amorphous hafnium silicon aluminum oxynitride (Si/(Hf+Si+Al) = 0.26, Al/(Hf+Si+Al) = 0.07, N/(N+O) = 0.18) by r2SCAN+rVV10 (remark: a learned potential made the glass) → density ρ 7.592 g/cm³, Young's modulus (Y) 138.462 GPa, average coordination number of the cations 5.493, average bond length d_avg 2.016 angstrom, formation energy -3.094 eV/atom
In6P5As (C222, no. 21) by DFT-PBEsol (remark: without LO-TO splitting) → ω_max(Γ) 328 cm^-1
Hf-Ni-Cu compound Hf2Ni9Cu (P4/mmm, no. 123) by DFT-r2SCAN → magnetization 0.15 T, spin polarization of the density of states at the Fermi level -52 %
palladium tin silicide Pd5SnSi (P4/mmm, no. 123), (001)-oriented surface, PdSn termination above 2 Pd by DFT-r2SCAN → work function φ 4.32 eV
Bi25GaO39 (P1) by DFT-r2SCAN → 11 component of the elastic stiffness tensor in Voigt notation 80.3 GPa, 12 component of the elastic stiffness tensor in Voigt notation 27.6 GPa, 13 component of the elastic stiffness tensor in Voigt notation 39.7 GPa, 22 component of the elastic stiffness tensor in Voigt notation 84.5 GPa, 23 component of the elastic stiffness tensor in Voigt notation 26.2 GPa, 33 component of the elastic stiffness tensor in Voigt notation 92.0 GPa
ZrGeO4 (I4_1/amd, no. 141) by DFT-r2SCAN → convex hull distance ΔE_hull 20 meV/atom, cohesive energy per atom 6.27 eV/atom, density ρ 5.35 g/cm³
Cu2ZnTeO6 (C2/c) by r2SCAN+U → nearest-neighbour bond length d(Cu–O) 1.89 angstrom, nearest-neighbour bond length d(Te–O) 1.91 angstrom, nearest-neighbour bond length d(Zn–O) 1.93 angstrom
VZrCN (I4_1md, no. 109), at the lattice parameters of VNbCN by optB88-vdW → DOS within ~0.2 eV of EF 0.565 states/eV per atom
cesium sodium plutonium oxide Cs2NaPu3O12 (R-3m, no. 166) by r2SCAN+U → net magnetization 0.06 μB/atom
CsSbS2 (P2_1/c, no. 14), at the r2SCAN+rVV10 geometry by evGW0 → calculated smallest direct gap 3.46 eV
copper indium selenide Cu9In11Se20 (I-4, no. 82) by r2SCAN+rVV10 → occupied Se 4p band center relative to the valence band maximum -4.42 eV
CsScSnBr6 (P312) by r2SCAN+rVV10 → average volume per atom 40.0 Å3/atom
scandium aluminum niobium oxide Sc2AlNbO7 (Cm, no. 8), (010)-oriented surface, slab thickness = 4.4 Å by HSEsol → calculated Eg (direct) 5.143 eV
zinc-blende BN, uniaxially strained by +1.2% along [001] by TM → average volume per atom 5.9 Å3/atom [observed: unstrained BN (F-43m): volume = 5.91 Å³/atom (diffraction)]
copper magnesium manganese oxide CuMgMn4O8 (P1, no. 1) by r2SCAN+U → average volume per atom 10.8 Å3/atom
amorphous Ta51Al49 oxide by r2SCAN with HSE06's shift (remark: a learned potential made the glass) → calculated optical band gap Eg from the Tauc plot 4.972 eV, index of refraction at 633 nm 1.907
titanium gold oxide Ti2AuO (Cmcm, no. 63) by DFT-r2SCAN → DOS at the Fermi level 0.64 per eV per atom
InGa2NAs2 (Imm2), +1.12% shear strain between [100] and [001] by PET-OMAD-S (machine-learned potential) (remark: without LO-TO splitting) → ω_max(Γ) 435 cm^-1
wurtzite BP (P63mc), +1.6% uniaxial strain along [11-20], other dimensions held by DFT-PBEsol → lowest optical-branch frequency at the BZ center (negative for an imaginary mode) 208.3 cm^-1
copper iron rhodium selenide CuFeRh4Se8 (F-43m, no. 216) by r2SCAN shifted to the HSE06 gap → long-wavelength refractive index 4.50, clamped-ion dielectric permittivity ε(∞) 20.3, index of refraction at 589 nm 4.00, E_onset (direct absorption, α = 1/μm) 1.05 eV, calculated onset energy in excess of the band gap Eg 0.10 eV, E_onset (direct absorption, α = 10/μm) 1.08 eV
strontium chromium osmium oxide Sr2CrOsO6 (R-3, no. 148), 300 K by r2SCAN+U → median heat-carrier MFP 5.2 nm, median group velocity vg of the heat carriers 2.7 km/s, median lifetime of heat-carrying phonons 2.5 ps
YWN3 (C2/c), C on N's site, site 8f at 0.14 0.5 0.44 by r2SCAN with HSE06 band edges (remark: further charges may be stable) → PL FWHM (300 K, electron capture, initial charge 0) 0.40 eV
Ti-Rh-Ga compound TiRh6Ga (P4/mmm, no. 123) by DFT-r2SCAN → Ti 3d PDOS at EF (states/eV/Ti atom) 0.44, Rh 4d PDOS at EF (states/eV/Rh atom) 0.80, Ga 4s PDOS at EF (states/eV/Ga atom) 0.20, Ga 4p PDOS at EF (states/eV/Ga atom) 0.088
CuAlO2(01−12)–Ru(0001) interface by r2SCAN+rVV10 (remark: this method failed a lab check: a work of adhesion's change between two substrates) → work of separation 1.61 J m⁻², adhesion work (no more than twice the surface energy of the metal) 1.61 J m⁻², equilibrium contact angle 120 degrees
Ba-Cu-Al compound BaCu2Al2 (I4/mmm, no. 139) by DFT-r2SCAN → Ba-site Vzz -4.07 ×10²¹ V/m², η of the EFG at Ba 0.00, absolute value of eQV_zz/h at the barium nucleus 23.2 MHz, highest pure quadrupole resonance frequency of barium 11.6 MHz, Cu-site Vzz 1.37 ×10²¹ V/m², η of the EFG at Cu 0.00
lithium silver mercury iodide LiAgHgI4 (I-4, no. 82) by r2SCAN shifted to the HSE06 gap + spin-orbit coupling → calculated onset energy in excess of the band gap Eg 0.02 eV, E_onset (direct absorption, α = 10/μm) 3.06 eV, linear absorption coefficient (direct transitions, 589 nm) 0.00 per μm, ideal solar cell efficiency for a 0.5 μm thick absorber with direct absorption only 13.8 %
Ta2Mn3Ir (R-3m) by DFT-r2SCAN → absolute value of eQV_zz/h at the manganese nucleus 25.9 MHz, highest pure quadrupole resonance frequency of manganese 7.55 MHz
MgMn2(BO3)2 (R-3) by r2SCAN+U → G 60.3 GPa, Young's modulus (Y) 158 GPa, Poisson's ratio 0.31, density ρ 3.88 g/cm³, bulk modulus 131 GPa, universal elastic anisotropy index 2.1
palladium vanadium sulfide Pd3V2S8 (P-3m1, no. 164), 300 K by r2SCAN+rVV10 → lattice thermal conductivity along the a axis 2.9 W/(m·K), κ_lat (b axis) 2.9 W/(m·K), κL,c 2.0 W/(m·K)
rubidium gold chloride RbAuCl4 (C2/c, no. 15) by r2SCAN+rVV10 → RMS atomic displacement (Cl, a axis, 298 K) 0.188 angstrom, √⟨u_b²⟩ of Cl at 298 K 0.176 angstrom, root mean square atomic displacement (Cl, ∥ c, 298 K) 0.181 angstrom
K7Au3O2 (I4/mmm) by DFT-r2SCAN → bulk modulus 18 GPa
strontium aluminum molybdenum oxide Sr3Al2MoO9 (P-3m1, no. 164), 300 K by DFT-r2SCAN → lattice contribution to the thermal conductivity along a within one grain of size 100 nm 6.4 W/(m·K), κL ∥ b (within one 100 nm grain) 6.4 W/(m·K), lattice thermal conductivity along the c axis within a single 100 nm grain 6.1 W/(m·K)